NiB4 (space group R-3m), +0.8% biaxial strain in the (0001) plane by PBEsol+DMFT → electronic specific heat coefficient C<sub>el</sub>/T 2.005 mJ/(mol K²)
Nb<sub>2</sub>MoNi (space group P4/mmm, #123) by PBEsol+DMFT → electronic specific heat coefficient C<sub>el</sub>/T 11.416 mJ/(mol K²)
IrNiSe4 (space group C2/m), sheet, 2 layers by PBEsol+DMFT → electronic specific heat coefficient C<sub>el</sub>/T 10.860 mJ/(mol K²)
CaMgCo<sub>2</sub>Si<sub>2</sub> (space group P-3m1, #164), pressure: 3 GPa by PBEsol+DMFT → electronic specific heat coefficient C<sub>el</sub>/T 17.478 mJ/(mol K²)
HfTiMoCo (space group P4mm, #99) by PBEsol+DMFT → electronic specific heat coefficient C<sub>el</sub>/T 12.672 mJ/(mol K²)
Co<sub>2</sub>Al<sub>3</sub> (space group P-3m1, #164) by PBEsol+DMFT → electronic specific heat coefficient C<sub>el</sub>/T 13.780 mJ/(mol K²)
RhCu<sub>2</sub> (space group C2/m, #12) by PBEsol+DMFT → electronic specific heat coefficient C<sub>el</sub>/T 12.048 mJ/(mol K²)
NbW<sub>3</sub> (space group Fm-3m, #225) by PBEsol+DMFT → electronic specific heat coefficient C<sub>el</sub>/T 4.160 mJ/(mol K²)
Hf2MoSi2 (space group P4/mbm) by PBEsol+DMFT → electronic specific heat coefficient C<sub>el</sub>/T 3.470 mJ/(mol K²)
Co<sub>5</sub>Pd (space group P-3m1, #164), pressure: 5 GPa by PBEsol+DMFT → electronic specific heat coefficient C<sub>el</sub>/T 93.18 mJ/(mol K²)
VCoGe (space group I4mm, #107) by PBEsol+DMFT → electronic specific heat coefficient C<sub>el</sub>/T 7.506 mJ/(mol K²)
LaRh<sub>3</sub>B<sub>2</sub> (space group P6/mmm, #191) by PBEsol+DMFT → electronic specific heat coefficient C<sub>el</sub>/T 7.500 mJ/(mol K²); vs measured: Sommerfeld coefficient = 11.82 mJ/(mol K²) (from the heat capacity, on a polycrystal)
CaAlNbIr<sub>2</sub> (space group I-4m2, #119) by PBEsol+DMFT → electronic specific heat coefficient C<sub>el</sub>/T 9.865 mJ/(mol K²)
RuIrNi<sub>4</sub>Al<sub>2</sub>C (space group P4/mmm, #123) by PBEsol+DMFT → electronic specific heat coefficient C<sub>el</sub>/T 17.721 mJ/(mol K²)
Sc2TiB6 (space group P6/mmm) by PBEsol+DMFT → electronic specific heat coefficient C<sub>el</sub>/T 6.075 mJ/(mol K²)
V2S3Te (space group P3m1), on the lattice of Ge2S3Te by PBEsol+DMFT → electronic specific heat coefficient C<sub>el</sub>/T 43.956 mJ/(mol K²)
V<sub>2</sub>Fe (space group P-3m1, #164) by PBEsol+DMFT → electronic specific heat coefficient C<sub>el</sub>/T 4.704 mJ/(mol K²)
V2Sn (space group I4/mmm), at 3 GPa by PBEsol+DMFT → electronic specific heat coefficient C<sub>el</sub>/T 6.780 mJ/(mol K²)
LaRhAsF (space group P4/nmm, #129) by PBEsol+DMFT → electronic specific heat coefficient C<sub>el</sub>/T 5.264 mJ/(mol K²)
PdAl<sub>2</sub> (space group I4/mmm, #139) by PBEsol+DMFT → electronic specific heat coefficient C<sub>el</sub>/T 1.473 mJ/(mol K²)
TiAs (space group P-6m2), -3% biaxial strain in the (0001) plane, other dimensions held by PBEsol+DMFT → electronic specific heat coefficient C<sub>el</sub>/T 9.682 mJ/(mol K²)
ScReNi<sub>4</sub> (space group F-43m, #216) by PBEsol+DMFT → electronic specific heat coefficient C<sub>el</sub>/T 41.622 mJ/(mol K²)
LiFeN (space group Pmn2<sub>1</sub>, #31) by PBEsol+DMFT → electronic specific heat coefficient C<sub>el</sub>/T 8.922 mJ/(mol K²)
FeCo2Ga4 (space group I4/mmm) by PBEsol+DMFT → electronic specific heat coefficient C<sub>el</sub>/T 21.259 mJ/(mol K²)
ZrNbAl<sub>4</sub> (space group F-43m, #216) by PBEsol+DMFT → electronic specific heat coefficient C<sub>el</sub>/T 5.178 mJ/(mol K²)
PdTeI(001) surface (space group P4<sub>2</sub>/mmc, #131), film 5.6 angstroms in thickness by PBEsol+DMFT → electronic specific heat coefficient C<sub>el</sub>/T 5.391 mJ/(mol K²)
A15 Nb3Sn (space group Pm-3n) by PBEsol+DMFT → electronic specific heat coefficient C<sub>el</sub>/T 22.216 mJ/(mol K²); vs measured: Sommerfeld coefficient = 54 mJ/(mol K²) (sintered powder, in 52 kG field, extrapolated to 0 K)
Y2Co2In (space group C2/c) by PBEsol+DMFT → electronic specific heat coefficient C<sub>el</sub>/T 18.010 mJ/(mol K²)
NiAuAgIn<sub>2</sub> (space group P3m1, #156), [11-20] axis strained uniaxially by -1% by PBEsol+DMFT → electronic specific heat coefficient C<sub>el</sub>/T 7.240 mJ/(mol K²)
Zn<sub>2</sub>CrWN<sub>4</sub> (space group P3m1, #156), superlattice period 1 + 1 by PBEsol+DMFT → electronic specific heat coefficient C<sub>el</sub>/T 2.856 mJ/(mol K²)
CoNiAs (space group F-43m), (110) surface, 5.7 Å film by PBEsol+DMFT → electronic specific heat coefficient C<sub>el</sub>/T 10.473 mJ/(mol K²)
AgNiCuAl (space group Pmmm, #47) by PBEsol+DMFT → electronic specific heat coefficient C<sub>el</sub>/T 4.920 mJ/(mol K²)